Ti3VAl2N2 (space group No. 164), ordering with P-3m1 symmetry, 0% of pairs unlike by GGA-PBEsol -> formation energy -1.17 eV/atom
ZrPd8Bi2 (space group P-1) by r²SCAN -> formation energy -0.39 eV/atom
xenotime ErPO4 by GGA-PBEsol -> formation energy -2.95 eV/atom [observed: formation enthalpy -1985 kJ/mol, or -3.429 eV/atom (powder, 298 K, oxide-melt drop solution calorimetry)]
La2RuAl3 (space group P63/mmc) by r²SCAN -> formation energy -0.57 eV/atom